Laboratory data

composition & method & conventional cell volume \\
\hline
Mn3Al2Si3O12 (Ia-3d, 160 atoms per cell, 205 K, diffraction) & experiment & 1565 Å³, or 9.78 Å³ per atom \\